We ran r2SCAN on tetragonal PdZn3 intermetallic (I4/mmm, tetragonal) and found that its energy above hull is 0.0 meV/atom, its cohesive energy is 2.50 eV/atom, its states at Fermi level is 0.20 per eV per atom, its unenhanced Sommerfeld coefficient is 1.92 mJ/(mol K²) and its density is 9.05 g/cm³.

When Ca3Pt8In (R3m) is calculated with r2SCAN, the energy above hull is 12 meV/atom, the cohesive energy is 5.40 eV/atom, the states at Fermi level is 0.45 per eV per atom, the unenhanced Sommerfeld coefficient is 12.6 mJ/(mol K²), the density is 13.47 g/cm³ and the formation energy with spin-orbit coupling is -0.859 eV/atom.

When tetragonal indium gallium nitride InGa5N6 (P-4m2, tetragonal) is calculated with r2SCAN, harmonic, at constant volume, the harmonic heat capacity at 298 K by r2SCAN is 214 J/(mol K).

We ran r2SCAN on hexagonal La5Pb3 intermetallic (P63/mcm, hexagonal) and found that its energy above hull is 0.0 meV/atom, its cohesive energy is 4.26 eV/atom, its states at Fermi level is 0.51 per eV per atom, its unenhanced Sommerfeld coefficient is 9.68 mJ/(mol K²), its density is 7.68 g/cm³ and its formation energy with spin-orbit coupling is -0.770 eV/atom. In experiments on La5Pb3 (P63/mcm), the formation enthalpy is -577 kJ/mol (300 K, direct isoperibol calorimetry).

When tetragonal NiPtPd4Au2 intermetallic (I4/mmm, tetragonal) is calculated with PBEsol+DMFT, the electronic heat capacity coefficient γ is 21.336 mJ/(mol K²).

When tetragonal Sr2CaAl intermetallic (P4/mmm, tetragonal) is calculated with r2SCAN, the energy above hull is 80 meV/atom, the cohesive energy is 2.38 eV/atom, the states at Fermi level is 0.78 per eV per atom, the unenhanced Sommerfeld coefficient is 7.32 mJ/(mol K²) and the density is 2.52 g/cm³.

We ran PBEsol+DMFT on tetragonal ZrTi2Zn3 intermetallic (P4/mmm, tetragonal) and found that its electronic heat capacity coefficient γ is 3.780 mJ/(mol K²).

We ran PET-MAD, harmonic, on a structure that the potential relaxed and DFT didn't on monoclinic ordered Sn0.5Ge0.5O2 (P2/c, monoclinic) and found that its ratio of the lowest phonon gap's upper edge to its lower (1 if there is no gap) by a learned potential is 1, its zero-point energy by a learned potential is 77.3 meV per atom and its vibrational entropy at 298 K by a learned potential is 46.5 J/(mol K).

When orthorhombic GaSbO4 (Cmmm, orthorhombic) is calculated with r2SCAN, the isochoric heat capacity (50 K) is 10.2 J/(mol K), the isochoric heat capacity (100 K) is 37.2 J/(mol K), the isochoric heat capacity (200 K) is 81.6 J/(mol K), the isochoric heat capacity (298 K) is 107.4 J/(mol K), the isochoric heat capacity (600 K) is 136.2 J/(mol K) and the isochoric heat capacity (1000 K) is 144.6 J/(mol K).

When CaMg3In2 (C2/m) is calculated with r2SCAN, the energy above hull is 39 meV/atom, the cohesive energy is 2.26 eV/atom, the states at Fermi level is 0.34 per eV per atom, the unenhanced Sommerfeld coefficient is 4.86 mJ/(mol K²) and the density is 3.77 g/cm³.

We ran r2SCAN on monoclinic PdGe14Si17 (Pm, monoclinic) and found that its energy above hull is 62 meV/atom, its cohesive energy is 4.27 eV/atom, its states at Fermi level is 0.09 per eV per atom, its unenhanced Sommerfeld coefficient is 7.0 mJ/(mol K²) and its density is 3.93 g/cm³.

We ran PBEsol+DMFT on the (110) face of tetragonal hafnium titanium vanadium nitride HfTi2V2N5 (I4/mmm, tetragonal) (6.3 Å film) and found that its electronic heat capacity coefficient γ is 41.56 mJ/(mol K²).

When VCr2Fe (F-43m) is calculated with r2SCAN, the energy above hull is 118 meV/atom, the cohesive energy is 4.01 eV/atom, the states at Fermi level is 0.45 per eV per atom, the unenhanced Sommerfeld coefficient is 4.24 mJ/(mol K²) and the density is 6.74 g/cm³.

When rhombohedral thulium bismuth oxide Tm6BiO12 (R-3, rhombohedral) is calculated with r2SCAN, the energy above hull is 15 meV/atom, the states at Fermi level is 0.42 per eV per atom, the unenhanced Sommerfeld coefficient is 18.6 mJ/(mol K²), the density is 9.36 g/cm³, the net moment without 4f moments is 1 μB per formula unit and the formation energy with spin-orbit coupling is -3.317 eV/atom.

We ran r2SCAN on orthorhombic YMn6In6 intermetallic (Imm2, orthorhombic) and found that its energy above hull is 13 meV/atom, its cohesive energy is 3.09 eV/atom, its states at Fermi level is 0.59 per eV per atom, its unenhanced Sommerfeld coefficient is 18.2 mJ/(mol K²) and its density is 7.22 g/cm³.

When cubic Y12Co6In intermetallic (Im-3, cubic) is calculated with r2SCAN, the energy above hull is 15 meV/atom, the cohesive energy is 4.37 eV/atom, the states at Fermi level is 0.73 per eV per atom, the unenhanced Sommerfeld coefficient is 32.7 mJ/(mol K²) and the density is 5.51 g/cm³.